[r²SCAN] Ba4HfIr3O12 [R-3m]: Ba-5d N(EF) per eV per Ba atom = 0.036, Hf-5d N(EF) per eV per Hf atom = 0.010, Ir-5d N(EF) per eV per Ir atom = 1.07, O-2p N(EF) per eV per O atom = 0.25
[r²SCAN] Zr2CSb [P63/mmc]: (ρλ)_max (worst transport axis) = 18.2 ×10⁻¹⁶ Ω m²
[r²SCAN+rVV10 with HSE06 band edges] interface between Co(0001) and scheelite-structured CaWO4(001): ΦBn = 1.38 eV
[r²SCAN] hexagonal GdPdZn [P-62m, no. 189]: logarithmic volume derivative of the magnetic moment = 0.03, incompressibility K = 92.7 GPa
[r²SCAN] tetragonal CoPd4Cu [P4/mmm, no. 123]: abs(CQ) for Cu = 4.77 MHz, highest nuclear quadrupole resonance frequency of copper = 2.38 MHz
[r²SCAN+rVV10] orthorhombic CsCuO [Cmcm, no. 63]: Pugh's ductility index (B/G) = 3.09, longitudinal sound velocity = 2.71 km s⁻¹, shear-wave speed cs = 1.29 km s⁻¹, average sound velocity = 1.45 km s⁻¹, θ_Debye = 147 K, minimum lattice thermal conductivity κ_min = 0.34 W m⁻¹ K⁻¹
[r²SCAN+U] orthorhombic Fe10OF19 [Amm2, no. 38]: elastic shear modulus = 33 GPa, Young's modulus E = 91 GPa
[r²SCAN] NbFeSb half-Heusler, 300 K: phonon thermal conductivity = 31 W m⁻¹ K⁻¹, κ_lat without phonon-isotope scattering = 31 W m⁻¹ K⁻¹, κL at 100 nm grain size = 18 W m⁻¹ K⁻¹, lattice component of thermal diffusivity = 14 mm²/s, isochoric heat capacity per unit volume = 2.19 MJ/(m³ K), specific-heat-weighted anharmonic phonon linewidth in percent of frequency = 0.48 [experimental value: thermal conductivity 17 W/(m K) (polycrystal, 295 K)]